Task: give the experimental result for SrMn3P3O12 (Imma, 76 atoms per cell, 296 K, diffraction).
Answer: unit-cell volume 942.3 Å³

Task: give the experimental result for W2C (Pbcn, Z = 4, single crystal, single-crystal X-ray diffraction).
Answer: unit-cell volume 147.1 Å³

Task: give the experimental result for YbPtAl (Pnma, 12 atoms per cell, X-ray diffraction).
Answer: unit-cell volume 226.3 Å³

Task: give the experimental result for Mg3Ni20P6 (C6Cr23 type, Fm-3m, Z = 4).
Answer: unit-cell volume 1372 Å³

Task: give the experimental result for W2B (I4/mcm, 12 atoms per cell, powder, X-ray diffraction).
Answer: unit-cell volume 147.1 Å³

Q: What unit-cell volume has been measured for UB12 (UB12 type, Fm-3m, Z = 4)?
A: 418.5 Å³.

Q: What unit-cell volume has been measured for B6O (R-3m, hexagonal axes, Z = 6, diffraction)?
A: 308.4 Å³.

Task: give the experimental result for U2NiP2H24O24 (P-1, Z = 1, diffraction).
Answer: unit-cell volume 536.3 Å³

Q: What unit-cell volume has been measured for TlBa2CaCu2O7 (Tl-1212, P4/mmm, Z = 1, single crystal, self-flux grown, nominal oxygen content)?
A: 188.2 Å³.

Q: What unit-cell volume has been measured for MgLa (CsCl type, Pm-3m, 2 atoms per cell)?
A: 62.24 Å³.

Task: give the experimental result for TiFe2Sn (Fm-3m, 16 atoms per cell, powder, 295 K).
Answer: unit-cell volume 222.9 Å³

Task: give the experimental result for Ti (β, bcc, Im-3m, 2 atoms per cell).
Answer: unit-cell volume 36.37 Å³

Q: What unit-cell volume has been measured for EuPdCd (Pnma, Z = 4, X-ray diffraction)?
A: 283.3 Å³.

Task: give the experimental result for V2Ga5 (P4/mbm, Z = 2, diffraction).
Answer: unit-cell volume 216.6 Å³

Q: What unit-cell volume has been measured for Mg3V2O8 (Cmce, 52 atoms per cell, powder, 298 K, X-ray diffraction)?
A: 576.6 Å³.

Task: give the experimental result for SrMoO4 (scheelite, I41/a, Z = 4, 923 K, X-ray powder diffraction).
Answer: unit-cell volume 359.3 Å³